{"compound": "V₂Ni₂Al", "space_group": "I4/mmm", "method": "PBE, from the Fermi surface", "mean plasma frequency [eV]": 3.49}
{"compound": "BaMn₂P₂", "space_group": "I4/mmm", "method": "r2SCAN+rVV10", "density [g/cm³]": 4.91, "energy above competing phases [meV/atom]": -209, "cohesive energy [eV/atom]": 4.31}
{"compound": "YAg2B2C", "space_group": "I4/mmm", "method": "r²SCAN", "density of states within about 0.2 eV of the Fermi level [states/eV per atom]": 0.244, "shear modulus (Hill average) [GPa]": 53.02, "Young's modulus (Hill average) [GPa]": 141.1, "elastic constant C11 [GPa]": 204.3, "elastic constant C12 [GPa]": 127.2, "elastic constant C13 [GPa]": 83.17}
{"compound": "HfVNbN₃", "space_group": "I4mm", "method": "r2SCAN+SOC", "density of states within about 0.2 eV of the Fermi level [states/eV per atom]": 0.516}
{"compound": "Zr₂CN", "space_group": "P6̄m2", "method": "r²SCAN", "volume [Å³/atom]": 12.6}
{"compound": "TaSb", "space_group": "P6/mmm", "method": "PET-OMAD", "rise of pressure for each kelvin at fixed volume and 300 K by a learned potential [MPa/K]": 3.17}
{"compound": "Cs2TeF6", "space_group": "Fm-3m", "method": "r²SCAN", "computed least direct gap [eV]": 4.68}
{"compound": "Y₅NiPb₃", "space_group": "P6₃/mcm", "method": "GGA-PBEsol", "mean linear thermal expansion at 300 K in the full quasi-harmonic approximation by PBEsol [10⁻⁶/K]": 12.6, "share of the other modes' expansion at 300 K that stiffening modes cancel, by PBEsol [%]": 0.0}
{"compound": "TiNiSi", "space_group": "F4̄3m", "method": "GGA-PBEsol", "lowest optical phonon at the zone centre (negative if imaginary) [cm⁻¹]": 304.1, "birefringence (extraordinary less ordinary index)": 0.000}
{"compound": "Mn₂Au", "space_group": "I4/mmm", "method": "GGA-PBE", "largest atomic moment [μB]": 3.48, "magnetisation [T]": 0.00, "size of the spin polarisation at Fermi level [%]": 0.0, "lead of parallel spins over the best other order [meV per magnetic atom]": -382, "experimental value": "ordered moment 4 μB (tetragonal I4/mmm, for Mn, neutron powder diffraction)"}
{"compound": "Cs2TlSbI6", "space_group": "Fm-3m", "method": "r2SCAN+rVV10", "magnetic moment [μB/atom]": 0.00}
{"compound": "scheelite SrWO₄", "method": "GGA-PBEsol", "volume [Å³/atom]": 14.5}
{"compound": "Tl₄SnS₄", "space_group": "P2₁/c", "method": "HSE", "computed band gap [eV]": 2.13, "experimental value": "band gap 1.31 eV"}
{"compound": "wurtzite ZnSe", "method": "PET-OMAD-S (machine-learned potential)", "remark": "without LO-TO splitting", "highest zone-center phonon [cm-1]": 213, "experimental value": "ZnSe (zinc blende, F-43m): highest zone-centre phonon 205 cm⁻¹ (powder, 300 K, Raman scattering)"}
{"compound": "hcp La", "space_group": "P6₃/mmc", "system": "at 8 GPa", "method": "r²SCAN", "mean Fermi velocity [10⁵ m/s]": 4.522, "Drude plasma energy (mean over directions) [eV]": 6.579, "Drude plasma energy (in the basal plane) [eV]": 6.149, "Drude plasma energy (along c) [eV]": 7.364, "resistivity times mean free path, ρλ (mean over directions) [10⁻¹⁶ Ω m²]": 6.946, "resistivity times mean free path, ρλ (in the basal plane) [10⁻¹⁶ Ω m²]": 7.791}
{"compound": "MgAl₂Te₂Se₂", "space_group": "R3̄m", "method": "r2SCAN+rVV10, averaged at 300 K", "mean hole mass [mₑ]": 2.11}
{"compound": "UMo₄Ir₁₅", "space_group": "R3̄m", "system": "compare: mixture", "method": "GGA-PBEsol", "volume in PBEsol [Å³ per atom]": 14.58, "formation energy in PBEsol [eV per atom]": -0.362}
{"compound": "brucite MgH₂O₂", "system": "at 6 GPa", "method": "PET-OMat-S+D3(BJ) (machine-learned potential)", "volume [Å³/atom]": 7.3, "experimental value": "MgH2O2 (P-3m1) at ambient pressure: volume 8.15 Å³/atom (diffraction)"}
{"compound": "MgGeN₂", "space_group": "R3m", "system": "(0001) biaxial strain, ε = +2.4%", "method": "GGA-PBEsol", "elastic constant C44 [GPa]": 56.64, "energy relative to the unstrained cell [meV/atom]": 12.97, "mean in-plane stress, positive in tension [GPa]": 7.138, "Poisson's ratio (Hill average)": 0.262, "longitudinal speed of sound in a polycrystal [km/s]": 7.002, "transverse speed of sound in a polycrystal [km/s]": 3.976}
{"compound": "Ir3Pt", "space_group": "Pm-3m", "method": "PET-OMAD-S (machine-learned potential)", "transverse speed of sound in a polycrystal [km/s]": 2.972, "elastic Debye temperature [K]": 405.0}
{"compound": "Li₂TbTl", "space_group": "Fm3̄m", "method": "r²SCAN", "volume [Å³/atom]": 19.8}
{"compound": "BaLaSb3", "space_group": "Fmmm", "method": "GGA-PBE", "formation energy [eV/atom]": -0.88}
{"compound": "WMo", "space_group": "Cmmm", "system": "(010) biaxial strain, ε = +1.5%", "method": "PW91", "remark": "doubtful", "energy relative to the unstrained cell [meV/atom]": 9.678}
{"compound": "AuTe₂Cl", "space_group": "Cmcm", "method": "rev-vdW-DF2", "magnetic moment [μB/atom]": 0.00}
{"compound": "Ra₂LaBiO₆", "space_group": "C2/m", "method": "r²SCAN", "density [g/cm³]": 8.45, "energy above competing phases [meV/atom]": -100, "cohesive energy [eV/atom]": 5.17}
{"compound": "1000 nm Ga₂₁In₁₅N₃₆ layer (doping level 3E16/cm³) containing Hg impurities", "method": "VASP (HSE06 on PBE+U geometries)", "open-circuit voltage [V]": 1.46}
{"compound": "CeZr₂O₆", "space_group": "Pca2₁", "method": "GGA-PBEsol", "volume [Å³/atom]": 11.9}
{"compound": "VW₂NbS₈", "space_group": "Pmm2", "system": "arsenic-on-sulfur substitution (As(S)) (next to 2 Nb and 1 W), 12.5% As substitution", "method": "PBE+D3(BJ)", "net spin moment of the cell [μB]": 0.001}
{"compound": "Y₂SnCl₂", "space_group": "P3̄m1", "method": "r2SCAN+rVV10", "formation energy [eV/atom]": -1.80}
{"compound": "Rb2KYBr6", "space_group": "P42/m", "method": "r2SCAN+rVV10", "volume [Å³/atom]": 33.8}
{"compound": "LuHfIr2Ge", "space_group": "Imm2", "method": "GGA-PBE", "magnetic moment [μB/atom]": 0.00}
{"compound": "Cs₂NaLaH₆", "space_group": "Fm3̄m", "method": "GGA-PBE", "shear modulus [GPa]": 9.5, "Young's modulus [GPa]": 23}